First-principles data

formula & symmetry & system & method & remark & result & experiment \\
\hline
TiGeO3 & C2/m, No. 12 & - & PBE & - & volume 16.8 Å³ per atom & - \\
LaPd2Pb & P4/mmm, No. 123 & - & PBEsol & - & transverse speed of sound in a polycrystal 1.364 km/s; elastic Debye temperature 165.4 K & - \\
AuAlSe2 & P3m1 & - & PBE & - & density of states within about 0.2 eV of the Fermi level 0.234 states/eV per atom; mean Fermi velocity 2.798 10⁵ m/s & - \\
La4Pt3Ge4 & C2/m & - & r2SCAN & - & formation energy -1.08 eV per atom & - \\
yttrium oxyselenide (Y2O2Se) & P-3m1, No. 164 & - & HSE06+D3 & - & magnetic moment 0.00 μB per atom & - \\
smithsonite (zinc carbonate) & - & - & PBE+D3(BJ) & - & volume 9.6 Å³ per atom & volume = 9.39 Å³/atom (diffraction) \\
Zn2NF & Pna21 & - & r²SCAN+rVV10 & - & formation energy -1.01 eV per atom & - \\
RbC2N3 & R3, No. 146 & treated as non-magnetic & r2SCAN & - & formation energy -0.20 eV per atom & - \\
InNbO2Cl2 & Amm2, No. 38 & - & HSE06 & - & theoretical least direct gap 2.60 eV & - \\
Cs2Na2TiTe4 & C222, No. 21 & - & r²SCAN+rVV10 & - & volume 41.3 Å³ per atom & - \\
Cs2SeS2 & Cmc21 & - & PBE & - & magnetic moment 0.00 μB per atom & - \\
LiCuMgS2 & P3m1, No. 156 & - & r2SCAN & - & formation energy -1.14 eV per atom & - \\
Cu2MoRu & P4/mmm, No. 123 & - & PBEsol & - & bulk modulus 234 GPa & - \\
Y2Th5O13 & P1, No. 1 & compare: mixture & LDA & - & theoretical band gap in LDA 3.51 eV & - \\
delafossite copper aluminum oxide & R-3m, No. 166 & - & LDA & - & static dielectric constant 9.3 & static permittivity = 9.3 (single crystal, in the basal plane, infrared reflectance and fringe fit) \\
Li3YSb2 & P-3m1 & element: Sb & PBEsol, harmonic & - & root-mean-square displacement of Sb along one axis at 298 K by PBEsol 0.092 Å & - \\
antimony trisulfide (Sb2S3) & Pnma, No. 62 & -0.75% uniaxial strain parallel to [010] & PBE+D3(BJ) & - & lowest optical phonon at the zone centre (negative if imaginary) 27.21 cm⁻¹ & - \\
Mn2Fe2Cu & P4/nmm, No. 129 & transition: Néel & r²SCAN disordered spins & - & mean-field Néel temperature from disordered spins 1864 K & - \\
cubic boron arsenide & F-43m, No. 216 & biaxial ε_∥ = -1.5%, (001) plane & PBE & - & electron effective mass 0.29 electron masses & - \\
ZrNb5Ga2 & P-4m2, No. 115 & - & r2SCAN & - & magnetic moment 0.00 μB per atom & - \\
γ′-vanadium pentoxide & Pnma, No. 62 & temperature: 300 & r2SCAN & - & lattice thermal conductivity in its best direction at 300 K by the Boltzmann equation in r2SCAN 3.25 W/(m K); mean lattice thermal conductivity with one isotope of each element at 300 K by the Boltzmann equation in r2SCAN 2.44 W/(m K); share of the heat-carrying phonons' scattering that is by four-phonon collisions at 300 K by the Boltzmann equation in r2SCAN 31 %; free path beyond which half of the heat is carried at 300 K by the Boltzmann equation in r2SCAN 4.0 nm & - \\
KCo2F6 & Pmn21, No. 31 & - & r²SCAN+U & - & density 3.64 g/cm³; energy above competing phases 34 meV/atom & - \\
SnSSe & Cm, No. 8 & 2D sheet, layer count 2 & PET-MAD-S 1.6+D3(BJ) (machine-learned potential) & - & cleavage energy 0.30 J/m² & - \\
SnGePCl & - & 2D sheet, in-plane ε_xx = ε_yy = +0.75% & rev-vdW-DF2 & - & energy relative to the unstrained cell 0.534 meV/atom; mean in-plane stress, positive in tension 0.459 N/m & - \\
RbGd3O4F2 & P-3, No. 147 & - & r²SCAN+rVV10 & the magnetic order is undecided & magnetic moment 0.70 μB per atom & - \\
bismuth bromide (BiBr3) & C2/m, No. 12 & - & DD-r²SCANH with spin-orbit coupling & - & theoretical band gap 3.18 eV & - \\
Mg4Rh3Au & Im-3m, No. 229 & - & LDA & - & bulk modulus 132 GPa & - \\
Al3AsO6 & R-3, No. 148 & - & r²SCAN+rVV10 & - & density 4.01 g/cm³; energy above competing phases 17 meV/atom; cohesive energy 5.98 eV/atom & - \\
scandium monoselenide (ScSe) & Fm-3m, No. 225 & with the lattice vectors of LaSe & LDA & - & density of states within about 0.2 eV of the Fermi level 1.039 states/eV per atom; mean Fermi velocity 4.200 10⁵ m/s & - \\
Pt2Si & I4/mmm & no spin & r2SCAN & - & volume 15.4 Å³ per atom & Pt2Si (I4/mmm): volume = 15.49 Å³/atom (diffraction) \\
Li3AuS2 & Ibam, No. 72 & - & HSE06 & - & volume 17.1 Å³ per atom & volume = 17.04 Å³/atom (153 K, diffraction) \\
hafnium silicate (HfSiO4) & Cmmm, No. 65 & (010) slab, film thickness 13.0 Å & revPBE & - & surface electron affinity 5.48 eV & - \\